First-principles data

hexagonal PrNi5 (P6/mmm)
functional: vdW-DF2
remark: 4f moments left out
spin magnetic moment μ_S on the nickel atom: 0.37 μB

Ni2MnIn (Fm-3m)
functional: MS2
spin magnetic moment μ_S on the nickel atom: 0.68 μB
spin magnetic moment μ_S on the manganese atom: 3.74 μB
measured: ordered moment 0.34 μB (for Ni, 15 K, XMCD), ordered moment 3.7 μB (for Mn, 15 K, XMCD)

hexagonal Nd3Ni13B2 (P6/mmm)
functional: HSE06
remark: 4f moments left out
spin magnetic moment μ_S on the nickel atom: 0.81 μB

trigonal Ba3NiTa2O9 (barium nickel tantalate) (P-3m1)
functional: LDA
spin magnetic moment μ_S on the nickel atom: 1.54 μB